Calculated properties

[DFT (PBEsol)] LuHf2B6 (R-3m): polycrystalline longitudinal elastic wave velocity v_l = 7.142 km s⁻¹, v_t (polycrystal) = 4.674 km s⁻¹, θ_D^el = 706.3 K
[PW91] Cd7ZnSe8 (P3m1), shear strain of +3.6% between the [11-20] and [0001] directions: theoretical E_g (direct) = 0.689 eV
[hybrid DFT (HSE06)] NaCu2InI6 (C2): theoretical smallest direct gap = 1.91 eV
[r²SCAN+rVV10] SrCuSi(0001) slab (P63/mmc): surface energy per unit area = 1.31 J m-2
[DFT (r2SCAN)] TiTaH4 (P4/mmm): cell volume per atom = 7.4 A^3/atom
[DFT (r2SCAN)] Pd4ZnAl3 (Im-3m): cell volume per atom = 14.1 A^3/atom
[PBE+D3(BJ)] BiSbSeTe2 (R3m), two-dimensional crystal, 2-layer stack: cleavage energy E_cl = 0.47 J m-2
[rev-vdW-DF2] rocksalt NbC (Fm-3m): cell volume per atom = 11.3 A^3/atom [measured: volume = 11.16 Å³/atom (diffraction)]
[DFT (r2SCAN)] MnGe4Te5 (Cm): E_f = -0.11 eV atom⁻¹
[PBEsol+DMFT at 600 K, paramagnetic] Li5Rh3O8 (R-3m), double counting: following, kelvin: 600: band gap of the paramagnetic state from DMFT = 0.0 eV, largest dynamically screened local magnetic moment along a single axis in the paramagnetic phase (DMFT) = 0.3 μ_B, largest DMFT instantaneous on-site magnetic moment (z component) = 1.25 μ_B
[DFT (r2SCAN)] Sc3VH8 (Pm-3m): cell volume per atom = 8.1 A^3/atom
[DFT (r2SCAN)] Pt2MnGa (I4/mmm): theoretical band gap = 0.00 eV
[DFT (PBE)] KBePO4 (P63): E_f = -2.46 eV atom⁻¹
[r²SCAN+rVV10] K3Au2Hg (Cmcm): magnetic moment per atom = 0.00 μB per atom
[r²SCAN+rVV10, from the Fermi surface] Cs3Tl5 (R3m): mean plasma energy ħω_p = 1.54 eV
[DFT (PBEsol)] Li8Se3O (Pm-3m): cell volume per atom = 14.9 A^3/atom